TiH2I3 [P63/mmc]
functional: r²SCAN+U+rVV10 shifted to the HSE06 gap
computed absorption onset energy minus bandgap: 0.13 eV
direct absorption onset at α = 10 μm⁻¹: 2.82 eV
coefficient of direct absorption for 589 nm light: 0.00 per μm
ideal solar cell efficiency for a 0.5 μm thick absorber with direct absorption only: 13.0 %

Ba2ZrNbO6 [P4/mmm], 1 + 1 superlattice
functional: r2SCAN meta-GGA
density of states within about 0.4 eV of the Fermi energy: 0.246 states/eV per atom

monoclinic CuYTeS [Cm, no. 8]
functional: HSE12
electron band mass: 0.71 m0

Ta5Si3N [P63/mcm]
functional: r2SCAN meta-GGA
absorption cross section per unit volume of a small sphere in water from 400 to 700 nm: 14 μm²/μm³
absorption cross section per unit volume of a small sphere in water from 700 to 1350 nm: 4.0 μm²/μm³

orthorhombic VTa2HfO8 [C222, no. 21], at 6 GPa
functional: r2SCAN meta-GGA
volume: 12.6 Å³/atom

trigonal Al2InLiCl8 [P-3m1, no. 164]
functional: r²SCAN+rVV10
effective mass of electrons in the (001) plane: 2.0 m0
me*[001]: 46 m0

orthorhombic ZrRb2Se3 [Cmcm, no. 63]
functional: r²SCAN+rVV10 shifted to the HSE06 gap
refractive index in the long-wavelength limit: 2.23
ion-clamped dielectric constant: 4.96
n(589 nm): 2.66
long-wavelength Δn: 0.220
double refraction for 589 nm light: 0.991
direct absorption onset at α = 1 μm⁻¹: 2.08 eV

orthorhombic HfTe4 [Ibam, no. 72]
functional: rev-vdW-DF2
D_calc: 6.91 g cm⁻³
energy above the lowest-energy combination of other phases: 98 meV per atom
Fermi-level density of states: 0.12 per eV per atom

amorphous Hf70Ba30 oxide
functional: r²SCAN+rVV10
remark: a learned potential made the glass
average BEC of Ba: 2.81 e
average BEC of Hf: 4.62 e
average BEC of O: -2.39 e

orthorhombic V2CaO4 [Fddd, no. 70]
functional: r²SCAN+U
one-dimensional rms displacement of Ca atoms at 0 K: 0.046 Å
one-dimensional rms displacement of V atoms at 0 K: 0.039 Å
one-dimensional rms displacement of O atoms at 0 K: 0.054 Å

VMo6Cr [Cmmm]
functional: HSE06 hybrid DFT
density of states within about 0.2 eV of the Fermi energy: 0.482 states/eV per atom
shear modulus (VRH average): 122.8 GPa
VRH-averaged elastic modulus E: 320.9 GPa
Poisson's ratio from the Hill-averaged bulk and shear moduli: 0.307
longitudinal wave velocity of the polycrystalline aggregate: 6.758 km s⁻¹
polycrystalline shear wave velocity: 3.569 km s⁻¹

rhombohedral BaSb2B2O7 [R32, no. 155]
functional: r2SCAN meta-GGA
ion-clamped dielectric constant: 3.96
ionic contribution to the dielectric constant: 9.48
optical index n: 1.99
double refraction: 0.259
reflectance in the transparent region below the gap: 0.110
electronic dipole polarizability: 19.6 Å³ per formula unit

monoclinic V2BaO6 [C2/m, no. 12]
functional: r2SCAN meta-GGA
remark: without LO-TO splitting
highest Γ-point phonon frequency: 998 cm-1

orthorhombic Ba5Sb2AsO [Cmc2_1, no. 36]
functional: r²SCAN+rVV10
average atomic basin volume of barium from Bader analysis: 29.5 Å³
average atomic basin volume of antimony from Bader analysis: 52.4 Å³
average atomic basin volume of arsenic from Bader analysis: 44.3 Å³
average atomic basin volume of oxygen from Bader analysis: 18.1 Å³

tetragonal HgCu3Ca2Ba2O8 [P4/mmm, no. 123]
functional: r²SCAN+U
Vzz(Ba): 4.72 ×10²¹ V/m²
electric field gradient asymmetry η at the barium nucleus: 0.00
Ba quadrupolar coupling constant CQ (absolute value): 26.9 MHz
highest ν_NQR(Ba): 13.5 MHz
Vzz(Ca): -1.06 ×10²¹ V/m²
electric field gradient asymmetry η at the calcium nucleus: 0.00

orthorhombic TaHfSi [Fmmm, no. 69]
functional: r2SCAN meta-GGA
D_calc: 12.58 g cm⁻³
energy above the lowest-energy combination of other phases: 46 meV per atom
cohesive energy: 7.03 eV per atom
Fermi-level density of states: 0.50 per eV per atom

monoclinic Sn2Zr3Se8 [C2/m, no. 12], v_Zr, site 2a at 0 0 0, in the growth that favours it most
functional: r²SCAN+rVV10 with HSE06 band edges
remark: further charges may be stable
E_form (EF at midgap): 0.67 eV

rhombohedral SnSc2NiO6 [R3, no. 146]
functional: r²SCAN+U
Sn–O nearest-neighbor distance: 2.03 Å
Sc–O nearest-neighbor distance: 2.05 Å
Ni–O nearest-neighbor distance: 2.08 Å

hexagonal-diamond Ge [P63/mmc], +1.5% biaxial strain in the (11-20) plane
functional: PET-OMAD-S (machine-learned potential)
volume: 23.3 Å³/atom
measured: unstrained Ge (Fd-3m): volume 22.63 Å³/atom (diffraction)

monoclinic Mo4ZrHfO16 [C2, no. 5], at 5 GPa
functional: vdW-DF3-opt1
computed lowest direct band-gap energy E_dir: 3.013 eV

film of orthorhombic V2MoO8(010) on cubic Si(110)
functional: r²SCAN+rVV10
work of interfacial separation: 2.54 J/m2
shortest distance across the interface: 1.68 Å
interfacial dipole: 1.51 eV

tetragonal Ru2Ti3 [P4/mmm, no. 123]
functional: r2SCAN meta-GGA
average atomic basin volume of titanium from Bader analysis: 11.4 Å³
average atomic basin volume of ruthenium from Bader analysis: 20.2 Å³

orthorhombic SnZn2O4 [Cmmm, no. 65], Al_Zn, in the growth that favours it most
functional: r²SCAN with HSE06 band edges
remark: further charges may be stable
charge-state +1 formation energy (EF at the VB maximum): -2.09 eV

C3H12Li2N6O7S [C2/c], (001) surface, ending in half a plane of H over half a plane of H, HON, H, N, Li, H2O, C3O3N2S, H2O, Li, N, H, HON and 2 H
functional: r²SCAN+rVV10
average surface stress (fxx + fyy)/2 (positive in tension): -0.1 N/m